Computed values

carbon diselenide [P4_2/mnm, tetragonal] was studied in r2SCAN+D3(BJ) (remark: doubtful), where its average electron effective mass equals 1.13 m₀.
In substituting for Sn in Mg8SiSn3 [Pm-3m] (1 in 6) was studied in DFT-HSE06, where its theoretical energy gap between occupied and unoccupied states equals 0.000 eV.
clinopyroxene ZnSiO3 [C2/c] was studied in DFT-r2SCAN, where its second-order elastic constant C11 equals 126 GPa, its second-order elastic constant C12 equals 45.0 GPa, its second-order elastic constant C13 equals 63.7 GPa, its second-order elastic constant C22 equals 123 GPa, its second-order elastic constant C23 equals 92.5 GPa and its second-order elastic constant C33 equals 298 GPa.
Within HSE06 with spin–orbit coupling, potassium triselenide [Cmc2_1, orthorhombic] is found to have a conductivity-to-relaxation-time ratio (undoped, a direction, 900 K) of 0.0030 ×10¹⁸ per Ω m s, a σbb/τ at zero doping and T = 900 K of 0.00012 ×10¹⁸ per Ω m s and an intrinsic σ/τ along c at 900 K of 0.0016 ×10¹⁸ per Ω m s.
Within DFT-r2SCAN, CuAl5Se8 [C2, monoclinic] (for T = 600 K) is found to have a third- to second-order force ratio F3/F2 in percent at classical thermal displacements of 25, a percent of heat-carrying phonon scattering due to four-phonon processes of 17 and a percentage of lattice thermal conductivity from wave-like tunnelling of 7.
Within r2SCAN+rVV10, monolayer PtS2 on TiTe2 is found to have an ideal work of separation (unrelaxed) of 0.261 J m⁻², an interface distance d of 3.46 Å, a work function Φ of the contact of 5.00 eV and a change in E_vac after adding the 2D layer of 0.0961 eV.
MgTi2NiIr2Al2 [P-4m2, tetragonal] was studied in DFT-r2SCAN, where its pressure coefficient of the band gap dE_g/dP equals 5.6 meV/GPa, its theoretical change in band gap per unit volumetric strain equals -1.01 eV, its theoretical V(∂Eg^dir/∂V) equals -1.01 eV, its volume scaling exponent of the magnetic moment equals 0.41 and its hydrostatic bulk modulus equals 181 GPa.
Within DFT (LDA), SrZrN2 [I-42d, tetragonal] (pressure: 1.5 GPa) is found to have a theoretical direct band gap of 2.379 eV.
Sr3SnOS4 [R3c, rhombohedral] was studied in DFT-r2SCAN, where its total magnetic moment per atom equals 0.00 μB per atom.
Holes in NaLi2PO4 [Pnma] was studied in r2SCAN with spin–orbit coupling (remark: The holes are so heavy that they may hop rather than move in bands, which the calculation assumes), where its thermoelectric power at 600 K and a carrier density of 1e+18 cm⁻³ equals 841 uV/K, its thermoelectric power at 600 K and a carrier density of 1e+19 cm⁻³ equals 643 uV/K, its thermoelectric power at 600 K and a carrier density of 1e+20 cm⁻³ equals 445 uV/K and its thermoelectric power at 600 K and a carrier density of 1e+21 cm⁻³ equals 248 uV/K.
V4O7F5 [P1, triclinic] was studied in r2SCAN+U, where its effective mass of holes in the [1−10] direction equals 2.4 m₀.
Sr2PtTiO6 [P2_1/c, monoclinic] was studied in DFT-r2SCAN, where its DOS effective mass md* of the conduction band equals 2.6 m₀, its effective density of states at the conduction band edge at room temperature equals 1.1e+20 per cm³, its energy separation to the next conduction band equals 0.00 eV, its hole effective mass equals 2.7 m₀, its mh* (DOS) equals 8.3 m₀ and its NV (300 K) equals 6e+20 per cm³.
Within r2SCAN+rVV10, defect chalcopyrite magnesium gallium selenide is found to have an rms displacement of Mg along c at 298 K of 0.129 Å, an rms vibrational amplitude of magnesium in a direction perpendicular to c at 298 K of 0.113 Å, an rms displacement of Ga along c at 298 K of 0.101 Å, an rms vibrational amplitude of gallium in a direction perpendicular to c at 298 K of 0.108 Å, an rms displacement of Se along c at 298 K of 0.107 Å and an rms vibrational amplitude of selenium in a direction perpendicular to c at 298 K of 0.106 Å.
a-(Ti0.88Si0.12)O2 was studied in r2SCAN+rVV10 (remark: a learned potential made the glass), where its harmonic vibrational heat capacity per unit mass at 500 K equals 0.835 J/(g K) and its harmonic vibrational heat capacity per unit mass at 600 K equals 0.870 J/(g K).
TbInSnCl6 [P312] was studied in r2SCAN+rVV10, where its Tb–Cl nearest-neighbor distance equals 2.66 Å, its Sn–Cl nearest-neighbor distance equals 2.83 Å and its In–Cl nearest-neighbor distance equals 3.14 Å.
BaIrGe2 [Cmcm, orthorhombic] was studied in DFT-r2SCAN, where its electric field gradient (EFG) Vzz at barium nuclei equals 2.50 ×10²¹ V/m², its asymmetry parameter η of the Ba EFG tensor equals 0.93, its magnitude of CQ(Ba) equals 14.3 MHz and its maximum barium nuclear quadrupole resonance (NQR) frequency equals 8.11 MHz.
Experimentally, MnAuSn (F-43m) has a saturation moment per atom of 1.267 μB (saturation magnetisation). MnAuSn [F-43m] was studied in DFT-r2SCAN, where its total magnetic moment per atom equals 1.40 μB per atom.
Within r2SCAN+rVV10 with HSE06 band edges, substitutional F on the Se site in B4 magnesium selenide is found to have a (+/0) level relative to the valence band maximum of 2.86 eV, a (+/0) level's depth below the conduction band minimum of 0.82 eV, a (0/−) level relative to the valence band maximum of 3.23 eV and a (0/−) level's depth below the conduction band minimum of 0.46 eV.
Within r2SCAN+rVV10, Eu3Ga2As4 [C2/c, monoclinic] is found to have a second-order elastic constant C44 of 22.8 GPa, a second-order elastic constant C55 of 28.2 GPa, a second-order elastic constant C66 of 32.3 GPa, a second-order elastic constant C15 of 0.3 GPa, a second-order elastic constant C25 of -1.0 GPa and a second-order elastic constant C35 of -11.1 GPa.
The (100) surface of TlZn2AuTe4 [I-42m] was studied in DFT-r2SCAN (remark: perhaps lowered by a distortion), where its surface formation energy equals 0.25 J m⁻².
Within r2SCAN+rVV10, SrSnSb [P4/nmm, tetragonal] is found to have a ħω_p (intraband, unscreened) of 3.77 eV, a minimum unscreened ħω_p over polarizations of 2.30 eV, an energy of the lowest plasmon mode of 13.06 eV, a solar absorptance αs (opaque) of 56 %, a visible light transmittance of a 10 nm film of 39 % and a hyperbolic window width of 0.17 eV.
TiPdPb [F-43m, cubic] was studied in DFT-r2SCAN, where its shear modulus equals 40.8 GPa, its Young's modulus (Y) equals 110 GPa, its ν equals 0.35, its ρ equals 9.75 g/cc, its hydrostatic bulk modulus equals 119 GPa and its universal anisotropy equals 0.19.
NbSiSb [P4/nmm, tetragonal] was studied in DFT-r2SCAN, where its ωp,mid/ωp,max (principal values) equals 1, its solar absorptance αs (flat surface) equals 52 %, its daylight transmittance at a film thickness of 10 nm equals 20 %, its localised surface plasmon Q factor (−ε1/ε2) for 532 nm light equals 0.00, its reflectance at 532 nm equals 50 % and its polarization contrast in reflectance at 532 nm equals 8 points.
C4H2N2O4 [P2_1/c, monoclinic] (pressure: 4.5 GPa) was studied in r2SCAN+D3(BJ), where its maximum distance from C to its first-shell neighbors equals 1.521 Å and its relative change in volume ΔV/V0 equals -11.76 %.